DFT results

HSE06 hybrid DFT run on PdReCl6 (space group #12) finished: theoretical Eg = 1.71 eV
PBE0+SOC run on GaAlB2Sb4 (space group #25), (001)-plane biaxial strain: +3% finished: theoretical Eg = 0.91 eV
G0W0 with spin-orbit coupling run on BaIn2Te2S2 (space group #22) finished: theoretical Eg = 2.83 eV
r2SCAN+rVV10 run on Hf4Cr2ZnCd (space group #47), 2/2 SL finished: theoretical Eg = 0.00 eV
HSE06 hybrid DFT run on CdSnSeO6 (space group #149) finished: theoretical Eg = 2.94 eV
HSE06 hybrid DFT run on AgAlS2 (space group P3m1) finished: theoretical Eg = 2.84 eV [experiment: AgAlS2 (chalcopyrite, I-42d): band gap 3.13 eV]
B3LYP run on Cs2CdGe3S8 (space group P212121) finished: theoretical Eg = 3.70 eV [experiment: band gap 3.38 eV (orthorhombic)]
HSE06 hybrid DFT run on C13H19NO2 (space group Cc) finished: theoretical Eg = 4.86 eV
HSE06 hybrid DFT run on RbKMgH4 (space group #63) finished: theoretical Eg = 4.38 eV
HSE06 hybrid DFT run on C32H30CoN2O10 (space group P-1) finished: theoretical Eg = 4.06 eV
DFT-LDA run on In3GaSe2S2 (space group Cm), at 1.5 GPa finished: theoretical Eg = 0.54 eV
GW (G₀W₀@r2SCAN) run on SbAlCl6 (space group #12), (010)-plane biaxial strain: -0.5% finished: theoretical Eg = 6.07 eV
HSE06 hybrid DFT run on Cs2LiInAs2 (space group Ibam) finished: theoretical Eg = 1.65 eV
HLE17 run on Ba3In2As4 (space group #12) finished: theoretical Eg = 0.51 eV
r2SCAN meta-GGA run on Hf2Al3 (space group #43) finished: theoretical Eg = 0.00 eV
HSE06 hybrid DFT run on IrNi2GaB (space group #123) finished: theoretical Eg = 0.00 eV
HISS+SOC run on CuSe2Cl (space group P21/c), sheet, 5 layers finished: theoretical Eg = 1.91 eV [experiment: bulk CuSe2Cl (P21/c): optical gap 1.6 eV (single crystal, 298 K, spectral reflectance)]
HSE06 hybrid DFT run on K4AgZn3F12 (space group #229) finished: theoretical Eg = 1.89 eV
HSE06+D3(BJ) run on InGaTe2S (space group Cm) finished: theoretical Eg = 0.92 eV
r2SCAN0 run on AlAsO4 (space group #65) finished: theoretical Eg = 4.68 eV
HSE06 hybrid DFT run on TiMoCN (space group #166) finished: theoretical Eg = 0.00 eV
r2SCAN meta-GGA run on Cr2AlC MAX phase finished: theoretical Eg = 0.00 eV [experiment: band gap 0 eV (a metal, no gap)]
HSE06 hybrid DFT run on MnPuCl5 (space group #15) finished: theoretical Eg = 3.30 eV
r2SCAN meta-GGA run on Sc3CuAl (space group #63) finished: theoretical Eg = 0.00 eV
rMGGAC run on NbNi2 (space group #63), (001)-plane biaxial strain: -0.8% finished: theoretical Eg = 0.00 eV
optB86b-vdW run on PdPt2Sb2 (space group R-3m), +1% uniaxial strain along [1-100] finished: theoretical Eg = 0.00 eV
HSEsol run on Mg2AlBiO6 (space group R3), +1.6% biaxial strain in the (0001) plane finished: theoretical Eg = 3.02 eV
HSE06 hybrid DFT run on KCuS (space group #62) finished: theoretical Eg = 2.94 eV
GGA-PBEsol run on TaNb9 (space group #123), (001)-plane biaxial strain: +2% finished: theoretical Eg = 0.00 eV
r2SCAN+rVV10 run on Cs6RaCl8 (space group #225) finished: theoretical Eg = 5.45 eV
GW (G₀W₀@r2SCAN) run on alpha-PbO2-type MnF2 finished: theoretical Eg = 6.06 eV [experiment: MnF2 (rutile, P42/mnm): band gap 9.0 eV]
CAM-B3LYP run on 2H-WTe2 (space group P63/mmc), +1.6% biaxial strain in the (0001) plane finished: theoretical Eg = 3.32 eV [experiment: WTe2 (1T' monolayer, Pmn21): band gap 0.06 eV (monolayer, film, doped, ARPES)]